Computed values

monoclinic Y4Ga2O9 (P21/c) by HSE06 => calculated E_gap 5.33 eV
monoclinic SrTi3O7 (P21/m), +2% uniaxial deformation along [100], cell otherwise fixed by GW (G₀W₀@HSE06) => calculated E_gap 4.72 eV
Ti2V2Ir (I4/mmm) by HSE06 => calculated E_gap 0.00 eV
monoclinic SrFeF4 (C2/c) by HSE06 => calculated E_gap 3.84 eV
orthorhombic LiCuZrTe3 (Pnma) by HSE06 => calculated E_gap 0.82 eV
Sb2S (R-3m) by HSE06 with spin-orbit coupling => calculated E_gap 0.00 eV
trigonal Sc4V2O9 (P-3c1) by HSE06 => calculated E_gap 2.92 eV
rhombohedral ScIrF6 (R-3) by r2SCAN => calculated E_gap 2.58 eV
Sr0.5Ca1.5SiO4 (P21/c), random alloy by HSE06 => calculated E_gap 6.49 eV
trigonal CsHgBr3 (P3121) by HSE06 => calculated E_gap 2.07 eV [experimental value: CsHgBr3 (trigonal noncentrosymmetric, P32): band gap = 3.0 eV (powder, UV-vis diffuse reflectance)]
tetragonal CdY2GaO (P4/mmm) by PBEsol => calculated E_gap 0.00 eV
hafnon (HfSiO4), -0.5% biaxial strain parallel to (001) by GLLB-SC => calculated E_gap 8.88 eV [experimental value: unstrained HfSiO4 (amorphous): band gap = 6.0 eV]
orthorhombic Ag2CdSiS2Se2 (Fmm2) by PBEsol => calculated E_gap 0.48 eV
triclinic C8H6O4S2W (P-1), P = 3 GPa by r2SCAN0 => calculated E_gap 3.12 eV
orthorhombic Na3NbS2Se2 (Fmm2) by r2SCAN => calculated E_gap 1.80 eV
tetragonal Pt2CdCu (P4mm) by r2SCAN => calculated E_gap 0.00 eV
Ti3InZn2 (P4/mmm) by HSE06 => calculated E_gap 0.00 eV
orthorhombic Fe2PdPt3 (Fddd) by r2SCAN => calculated E_gap 0.00 eV
cubic Hf (I-43d) by PBEsol => calculated E_gap 0.00 eV [experimental value: Hf (hcp, P63/mmc): band gap = 0 eV (a metal, no gap)]
tetragonal Na2ZrCl6 (P42/mnm) by HSE06 => calculated E_gap 4.61 eV
rhombohedral CaHgBr2 (R-3m) by GW (G₀W₀@HSE06) => calculated E_gap 5.52 eV
trigonal CdZn5O6 (P3m1) by DD-PBE0 => calculated E_gap 1.93 eV
B2 BaO by revTPSS => calculated E_gap 1.85 eV [experimental value: BaO (rocksalt, Fm-3m): band gap = 4.0 eV]
galena (PbS) (Fm-3m), +0.5% biaxial strain in the (110) plane by GW (G₀W₀@PBE) => calculated E_gap 0.74 eV [experimental value: unstrained PbS (Fm-3m): band gap = 0.41 eV (powder, diffuse reflectance)]
Heusler FeCo2Si by HSE06 => calculated E_gap 0.00 eV
In6BP2Sb5 (R3m) by r2SCAN => calculated E_gap 0.00 eV
rhombohedral YAgSeS (R-3m) by HSE06 => calculated E_gap 2.42 eV
rhombohedral Al5PSb4 (R3m), P = 1.5 GPa by HSE03 => calculated E_gap 0.81 eV
monoclinic Y3ONSe2 (C2/m) by HSE06 => calculated E_gap 3.04 eV
monoclinic Sb3O4F (Cc) by r2SCAN => calculated E_gap 2.97 eV
tetragonal PbTiO3 (P4mm), +2% uniaxial strain along [100] by rev-vdW-DF2 => calculated E_gap 1.78 eV
orthorhombic CsKMg2BiSb (Aem2), lattice fixed to that of RbKMg2BiSb by M05-2X => calculated E_gap 3.23 eV